Calculated properties

intermetallic LaCuZn2 (001) surface (Cmcm), LaCu-terminated, with Zn beneath
functional: r2SCAN meta-GGA
work function: 2.48 eV

lanthanum iridium aluminum silicide LaIrAl4Si2 (P4/mmm)
functional: r2SCAN meta-GGA
mean imaginary part of the interband dielectric function from 800 to 2500 nm: 28

Sc4MgC2S (P-6m2)
functional: r2SCAN meta-GGA
average QTAIM atomic volume of Sc: 11.4 Å^3
average QTAIM atomic volume of Mg: 34.8 Å^3
average QTAIM atomic volume of C: 18.7 Å^3
average QTAIM atomic volume of S: 22.9 Å^3

LaFCl2 (R3m)
functional: HSE06+D3
electron effective mass m*: 1.26 m0

cesium bismuth vanadium iodide CsBiVI6 (P312)
functional: HSE06 hybrid DFT
largest unsigned sphere-projected magnetic moment among vanadium sites: 2.70 μ_B

D022 TaGa3, hole transport
functional: r2SCAN + SOC
remark: The undoped crystal's own electrons and holes change the coefficient by 10 μV/K or more up to 10²¹ per cm³ at 300 K, up to 10²¹ at 600 K and up to 10²¹ at 900 K, and the second set's often at heavier doping and lower temperature too. Those values, of which some even have their sign reversed, hang on the overlap, and on giving electrons and holes the same relaxation time. HSE06 gives these bands no gap
highest power factor normalised by the relaxation time at room temperature: 1.9 ×10¹⁰ W/(m K² s)
highest power factor normalised by the relaxation time at 600 K: 3.6 ×10¹⁰ W/(m K² s)
highest power factor normalised by the relaxation time at 900 K: 2.2 ×10¹⁰ W/(m K² s)

Cu3Nb2O8 (P-1)
functional: r2SCAN and HSE06
clamped-ion dielectric permittivity ε(∞): 4.76
ionic dielectric constant: 10.0
optical refractive index: 2.18
birefringence δ: 0.250
reflectivity below the band gap: 0.138
electronic polarizability αe: 19.9 Å³ per formula unit

intermetallic TaAlIr3 (Cmcm)
functional: DFT (PBEsol)
formation energy per atom: -0.54 eV atom⁻¹

Y6WO12 (R-3), holes
functional: r2SCAN + SOC
highest power factor normalised by the relaxation time at room temperature: 19 ×10¹⁰ W/(m K² s)
highest power factor normalised by the relaxation time at 600 K: 21 ×10¹⁰ W/(m K² s)
highest power factor normalised by the relaxation time at 900 K: 20 ×10¹⁰ W/(m K² s)

platinum boride Pt4B (R-3m), (10-11) face, terminated by 2 Pt, with B beneath
functional: r2SCAN meta-GGA
surface energy σ: 1.77 J/m2

copper vanadium oxide CuV2O6 (P-1)
functional: PBEsol+SOC
highest spin moment of any atom: 0.543 μ_B
largest absolute orbital contribution to an atom's magnetic moment: 0.040 μ_B
lab value: ordered moment 0.72 μB (triclinic, for Cu, 0 K, powder neutron diffraction with NMR extrapolation)

ZnSiSb2 (I-42d), interstitial H
functional: HSE06 hybrid DFT
(+/-) transition level above the valence band: 0.39 eV
(+/-) transition level below the conduction band: 0.78 eV